Calculated properties

## AgTe2 (space group P-3m1)
r2SCAN+rVV10 results
ΔE_f: 0.01 eV/atom

## cubic ReO₃
phonons alone in r2SCAN, at 300 K results
r2SCAN electron mean free path at room temperature: 22.9 nm

## Ba2Mg3SiAs2 (space group P63/mmc)
r2SCAN+rVV10 results
calculated Kane energy parameter of the lowest vertical band-to-band transition: 0.30 eV

## Mg/In co-doped cubic AlN (10^15.7 cm⁻³ Mg, 10^19 cm⁻³ In) annealed at 600 °C after growth at 900 °C, anion share 1 and a hydrogen pressure of 10^0 bar
VASP (PBEsol with hybrid band edges) results
remark: hydrogen from H2 or its compound with the anion, whichever gives it the lower chemical potential
thermal ionisation energy of the acceptor: 0.444 eV

## AlSb (space group F-43m), +3.6% shear strain between [001] and [110]
HSEsol results
calculated band gap E_g: 1.53 eV
expt.: unstrained AlSb (F-43m): band gap = 1.65 eV (300 K)

## ordered AcHg₀.₅Cd₀.₅Ga₃ (space group P4̄m2, tetragonal)
DFT-PBEsol results
density: 8.96 g/cm³
DOS at E_F: 0.18 per eV per atom

## cesium bismuth telluride (Cs₆BiTe) (space group Amm2, orthorhombic)
rev-vdW-DF2 results
net magnetization: 0.00 Bohr magnetons per atom

## LaNaOS (space group P4/nmm)
hybrid DFT (HSE06) results
calculated band gap E_g: 4.16 eV

## Pa₂Ti intermetallic (space group P3̄m1, trigonal)
optB86b-vdW results
ΔE_f: 0.14 eV/atom

## zinc-blende ZnS (space group F-43m), +6.75% shear strain between [001] and [110]
RPBE+D3 results
strain energy per atom: 12.36 meV atom⁻¹
shear stress σ_s: 3.009 GPa

## antifluorite Li₂Te
PBE+D3 results
remark: doubtful
atomic volume: 17.0 A^3/atom
expt.: volume = 22.93 Å³/atom (diffraction)

## AlTi₂N MAX phase, at 10 GPa
DFT-PBEsol results
ΔV/V_0: -5.255 %

## BPN₂ (space group Pmn2₁, orthorhombic)
hybrid DFT (HSE06) results
calculated smallest valence-to-conduction band separation at the same k-point: 3.31 eV
density: 3.17 g/cm³
energy above the convex hull of competing phases: 213 meV atom⁻¹

## rock-salt TiC (space group Fm-3m), +1.6% biaxial strain in the (110) plane, other dimensions held
DFT-PBEsol results
lowest zone-center optical phonon frequency (negative if imaginary): 497.1 cm⁻¹
electron-phonon coupling parameter: 0.208
conduction-electron mean free path at room temperature: 19.39 nm

## lanthanum yttrium aluminum oxide (LaYAl₂O₆) (space group R32, rhombohedral)
HSE06@PBE results
calculated band gap E_g: 6.70 eV

## Cu₂CsIBr₂ (space group Cmcm, orthorhombic)
DFT (r2SCAN) results
density: 4.83 g/cm³
energy above the convex hull of competing phases: -8 meV atom⁻¹
atomization energy per atom: 2.96 eV/atom

## NiSi (space group P-62m)
DFT (r2SCAN) results
atomic volume: 12.6 A^3/atom
expt.: NiSi (Pnma): volume = 12.09 Å³/atom (diffraction)

## sodium tantalum oxide (NaTaO₃) (space group R3̄, rhombohedral)
DFT (r2SCAN) results
density: 6.54 g/cm³
energy above the convex hull of competing phases: 29 meV atom⁻¹
atomization energy per atom: 6.36 eV/atom
expt.: NaTaO3 (Pnma): density = 7.127 g/cm³ (single crystal)

## TlFeF4 (space group P4/mmm)
DFT (r2SCAN) results
remark: or more
electron effective mass in the heaviest direction: 50 mₑ

## HfSb2 (space group P4/nmm)
DFT (r2SCAN) results
minimum plasma frequency over all directions: 2.24 eV
maximum plasma frequency over all directions: 4.96 eV
√⟨v_F²⟩: 6.58 10⁵ m/s
ρλ product: 19.2 10⁻¹⁶ Ω m²
best-axis ρλ product: 14.6 10⁻¹⁶ Ω m²
ρ × λ (worst-case axis): 51.4 10⁻¹⁶ Ω m²

## Sr2Sb2O2S3 (space group C2/m)
r2SCAN+rVV10 results
density: 4.68 g/cm³
energy above the convex hull of competing phases: -5 meV atom⁻¹
atomization energy per atom: 4.46 eV/atom

## ordered Hf₀.₂₅Ti₀.₇₅O₂ (space group Cmmm, orthorhombic)
r2SCAN0 results
calculated band gap E_g: 4.60 eV

## MgCu2-type Al₂La
anisotropic Eliashberg theory in PBEsol results
anisotropic Eliashberg T_c: 3.0 K
expt.: superconducting temperature = 3.23 K

## BiTlSeI₂ (space group P2₁/m, monoclinic)
rev-vdW-DF2 results
net magnetization: 0.00 Bohr magnetons per atom